{"compound": "orthorhombic UNiCsS3", "space_group": "#63", "method": "HSE06", "computed minimum direct energy gap [eV]": 1.70}
{"compound": "Ba2NpVO6", "space_group": "Fm-3m", "method": "HSE06", "computed minimum direct energy gap [eV]": 1.93}
{"compound": "B1 silver monochloride", "method": "HSE06", "computed minimum direct energy gap [eV]": 4.42, "experimental value": "smallest direct gap 5.1 eV (roughly, at an unstated temperature, from the absorption edge)"}
{"compound": "rhombohedral GaSiAsSe", "space_group": "#160", "method": "HSE06", "computed minimum direct energy gap [eV]": 2.27, "computed band gap in the presence of spin-orbit coupling [eV]": 1.64}
{"compound": "hexagonal diyttrium dioxide sulfide (Y2O2S)", "space_group": "#194", "method": "HSE06", "computed minimum direct energy gap [eV]": 4.12, "computed band gap in the presence of spin-orbit coupling [eV]": 3.94, "experimental value": "Y2O2S (P-3m1): band gap 4.6 eV"}
{"compound": "monoclinic VNa3Br6", "space_group": "#5", "method": "HSE06", "computed minimum direct energy gap [eV]": 2.79}
{"compound": "EuDyAgS3", "space_group": "C2/m", "method": "HSE06", "remark": "4f levels left out", "computed minimum direct energy gap [eV]": 1.03}
{"compound": "scandium orthoaluminate perovskite", "space_group": "#62", "method": "HSE06", "computed minimum direct energy gap [eV]": 6.74}
{"compound": "monoclinic CsF4", "space_group": "#14", "method": "HSE06", "computed minimum direct energy gap [eV]": 4.12, "computed band gap in the presence of spin-orbit coupling [eV]": 4.12}
{"compound": "monoclinic OsSbSe", "space_group": "#14", "method": "HSE06", "computed minimum direct energy gap [eV]": 1.93}
{"compound": "SnGe2TeSe2", "space_group": "Cmc21", "method": "HSE06", "computed minimum direct energy gap [eV]": 0.86, "computed band gap in the presence of spin-orbit coupling [eV]": 0.68, "computed minimum direct band gap with spin-orbit coupling [eV]": 0.71}
{"compound": "orthorhombic FeSeS", "space_group": "#31", "method": "HSE06", "computed minimum direct energy gap [eV]": 2.48, "computed band gap in the presence of spin-orbit coupling [eV]": 1.75}
{"compound": "orthorhombic SnMnLa2Se5", "space_group": "#36", "method": "r2SCAN+rVV10", "computed minimum direct energy gap [eV]": 0.76, "computed band gap in the presence of spin-orbit coupling [eV]": 0.70}
{"compound": "orthorhombic AcLuS3", "space_group": "#63", "method": "HSE06", "computed minimum direct energy gap [eV]": 2.27, "computed band gap in the presence of spin-orbit coupling [eV]": 1.73, "computed minimum direct band gap with spin-orbit coupling [eV]": 2.26}
{"compound": "monoclinic InZnAgTe3", "space_group": "#8", "method": "HSE06", "computed minimum direct energy gap [eV]": 0.97}
{"compound": "rhombohedral GdH2Cl", "space_group": "#166", "method": "HSE06", "computed minimum direct energy gap [eV]": 2.87}